DFT results

As and Si on each other's sites in rhombohedral SiAsSe$_{3}$ in R$\bar{3}$ (charge: 0) was studied in r2SCAN+rVV10, where its swap energy ΔE$_{swap}$ for two nearby atoms equals 1.85 eV.

Within r2SCAN with HSE06 band edges, $\mathrm{B_{As}}$ in cristobalite-type boron arsenate in I$\bar{4}$ (remark: further charges may be stable) is found to have an acceptor level (0/−) above E$_{v}$ of 2.64 eV, an acceptor level (0/−) below E$_{c}$ of 4.22 eV, a double acceptor level (−/2−) above E$_{v}$ of 3.74 eV and a double acceptor level (−/2−) below E$_{c}$ of 3.12 eV.

Within r2SCAN, orthorhombic PdPtGe$_{2}$ in Pmc2$_{1}$ is found to have a bulk resistivity times mean free path along the axis where the product is largest of 21.9 ×10⁻¹⁶ Ω m².

Measurements on BeAl2O4 (Pnma) find a = 9.415, b = 5.481, c = 4.428 Å (diffraction, on the paper's own axes). Within r2SCAN, BeAl2O4 in Pnma is found to have an a of 9.399 angstrom and a b of 5.470 angstrom.